Measured properties

According to lab measurements, CaTiF6 (R-3m, hexagonal axes, Z = 3, diffraction) has a conventional cell volume of 408 Å³.

In the laboratory, Ba2SmCu3O7 (Pmmm, 13 atoms per cell, diffraction) shows a conventional cell volume of 176 Å³.